{"compound": "NaFeAs2O6", "space_group": "R3", "method": "r²SCAN", "remark": "not the ground state", "volume per atom [Å^3/atom]": 12}
{"compound": "NbRhCu", "space_group": "I4mm", "method": "r²SCAN", "volume per atom [Å^3/atom]": 15}
{"compound": "YZrIr2Al", "space_group": "I-4m2", "method": "AM05", "volume per atom [Å^3/atom]": 19}
{"compound": "Mg-V-Pd compound MgVPd2", "space_group": "P4/mmm", "method": "r²SCAN", "volume per atom [Å^3/atom]": 15}
{"compound": "platinum sulfide Pt3S2", "space_group": "R-3m", "method": "r2SCAN+rVV10", "volume per atom [Å^3/atom]": 21}
{"compound": "Ba-Ag compound BaAg2", "space_group": "P6/mmm", "method": "r²SCAN", "volume per atom [Å^3/atom]": 30, "experiment": "BaAg2 (Imma): volume 28.16 Å³/atom (diffraction)"}
{"compound": "zirconium tungsten nitride Zr4WN4", "space_group": "I4/m", "method": "GGA-PBEsol", "volume per atom [Å^3/atom]": 12}
{"compound": "RuAl2B2", "space_group": "P4/mbm", "method": "optB86b-vdW", "volume per atom [Å^3/atom]": 10}
{"compound": "Sc2(CO3)3", "space_group": "R-3c", "method": "HSE", "volume per atom [Å^3/atom]": 14}
{"compound": "Ag4S3O3", "space_group": "P1", "method": "HSE", "volume per atom [Å^3/atom]": 17}
{"compound": "cesium copper titanium selenide CsCu3TiSe4", "space_group": "P2_1/m", "method": "r2SCAN+rVV10", "volume per atom [Å^3/atom]": 24}
{"compound": "C20H20N6O8Zn", "space_group": "P-1", "method": "r2SCAN+rVV10", "volume per atom [Å^3/atom]": 9}
{"compound": "GeS2", "space_group": "P-3c1", "method": "vdW-DF-cx", "volume per atom [Å^3/atom]": 21, "experiment": "GeS2 (I-42d): volume 22.88 Å³/atom (diffraction)"}
{"compound": "Ti-Ag compound Ti2Ag", "space_group": "I4/mmm", "system": "uniaxial [100] strain of +2%", "method": "GGA-PBEsol", "volume per atom [Å^3/atom]": 17}
{"compound": "ordered Hg0.75Zn0.25S0.5Se0.5", "space_group": "Cmm2", "method": "Stillinger-Weber (force field)", "volume per atom [Å^3/atom]": 25}
{"compound": "yttrium molybdenum oxide Y5Mo2O12", "space_group": "C2/m", "system": "uniaxial [100] strain of +3%", "method": "SevenNet-0 (machine-learned potential)", "volume per atom [Å^3/atom]": 14, "experiment": "unstrained Y5Mo2O12 (C2/m): volume 13.10 Å³/atom (diffraction)"}
{"compound": "Zr4Ta4SiGe3", "space_group": "Pm", "method": "HSE", "volume per atom [Å^3/atom]": 18}
{"compound": "Bi4V2O11", "space_group": "P2/c", "method": "r²SCAN", "volume per atom [Å^3/atom]": 14}
{"compound": "ordered LiIn0.5Al0.5Se1.5S0.5", "space_group": "Cm", "method": "HSE", "volume per atom [Å^3/atom]": 24}
{"compound": "barium iridium oxide Ba2IrO4", "space_group": "I4/mmm", "system": "(001) plane strained biaxially by +1%", "method": "r²SCAN", "volume per atom [Å^3/atom]": 16}
{"compound": "gold germanide Au5Ge", "space_group": "C2/m", "method": "PET-MAD-S 1.6 (machine-learned potential)", "remark": "doubtful", "volume per atom [Å^3/atom]": 18}
{"compound": "cotunnite-type BaI2", "method": "revPBE+D3", "volume per atom [Å^3/atom]": 41, "experiment": "volume 42.18 Å³/atom (diffraction)"}
{"compound": "Hf-Ta-Ni compound HfTaNi4", "space_group": "Imma", "method": "r²SCAN", "volume per atom [Å^3/atom]": 13}
{"compound": "La-Ag-Au compound La2AgAu", "space_group": "R3m", "method": "HSE", "volume per atom [Å^3/atom]": 31}